First-principles data

HSE06 gives TlPbCl3 (Pnma) a calculated band gap of 3.74 eV. HSE06 gives K₂AgFeF₆ (Fm3̄m, No. 225) a calculated band gap of 3.30 eV. Measurements on unstrained Si (open-framework Si24, Cmcm) find a band gap of 1.3 eV (quasidirect). HSE06 predicts that open-framework Si (Si24) (-0.8% uniaxial strain along [001]) has a calculated band gap of 1.04 eV. HSE06 gives C₁₃H₁₂MnN₈ (P1̄, No. 2) a calculated band gap of 1.94 eV. HSE06 gives KLiTeI₆ (P312, No. 149) a calculated band gap of 2.48 eV. PBEsol predicts that HfZrSi₂O₈ (I4̄, No. 82) has a calculated band gap of 4.34 eV. r²SCAN predicts that SnGe3C2 (P3m1) has a calculated band gap of 0.00 eV. r2SCAN+rVV10 predicts that KPbYBr6 (P-31c) has a calculated band gap of 4.48 eV. r²SCAN gives ScGaAlN₃ (Imm2, No. 44) a calculated band gap of 2.09 eV. HSE06 predicts that Pb2Sn2HgS5 (Cm) (Cm order with 50% unlike pairs) has a calculated band gap of 1.12 eV. HSE06 gives CsCuCrF₆ (Imma, No. 74) a calculated band gap of 4.06 eV. HSE06 predicts that Cs₂PuO₅ (P4/mmm, No. 123) has a calculated band gap of 2.25 eV. r²SCAN gives a (1 0 0) slab of LaBiO₂Te (I4mm, No. 107) (8.1 Å film) a calculated band gap of 1.82 eV. HSE06 predicts that PbMgSn3Se2Te3 (Amm2) (+1% biaxial strain in the (001) plane) has a calculated band gap of 0.67 eV. HSE06 gives triplite LiCu(SO₄)F a calculated band gap of 4.36 eV. r²SCAN gives CaPdCu₂ (R3m, No. 160) a calculated band gap of 0.00 eV. HSE06 gives CdSe₂O₅ (C2/c, No. 15) a calculated band gap of 4.60 eV. Experiment gives unstrained GaAs (phase not stated) a band gap of 1.43 eV (near room temperature). HSE06 predicts that SC16 GaAs (Pa-3) (+1.6% biaxial strain in the (001) plane) has a calculated band gap of 0.00 eV. PBEsol gives VNbC₂ (R3̄m, No. 166) a calculated band gap of 0.00 eV. r²SCAN gives Ag₂In₄Sn (Cm, No. 8) a calculated band gap of 0.00 eV. r²SCAN gives Tb₂Pt₇In₁₆ (Cmmm, No. 65) (remark: 4f levels left out) a calculated band gap of 0.00 eV. HSE06 predicts that the (010) surface of Y3RhPd2In2Sn (Amm2) (13.2 Å film) has a calculated band gap of 0.00 eV. Experimentally, Rb2TeI6 (P4/mnc) has an optical gap of 1.43 eV (optical). r2SCANh predicts that cubic vacancy-ordered double perovskite Rb₂TeI₆ (on the r2SCAN+rVV10 structure) has a calculated band gap of 1.80 eV. HSE06 predicts that LuCuS₂ (P3m1, No. 156) has a calculated band gap of 2.41 eV. M06-2X predicts that RbIF (I4/mmm, No. 139) has a calculated band gap of 5.12 eV. PBEsol gives PbSnZn₂Se₄ (R3m, No. 160) a calculated band gap of 0.00 eV. rev-vdW-DF2 gives TiOF (P4/mmm, No. 123) a calculated band gap of 0.00 eV. HSE06 gives Cu2ZnSiO4 (C2/m) a calculated band gap of 2.61 eV. N12-SX predicts that Pb₄CdSe₅ (I4/m, No. 87) has a calculated band gap of 1.20 eV. HSE06 predicts that MgCd₂HgSSe₃ (Pm, No. 6) has a calculated band gap of 1.42 eV. r2SCAN+rVV10 gives RbLaMgSe₃ (Cmcm, No. 63) a calculated band gap of 2.91 eV. B3LYP predicts that In3AlSb4 (Amm2) has a calculated band gap of 0.95 eV.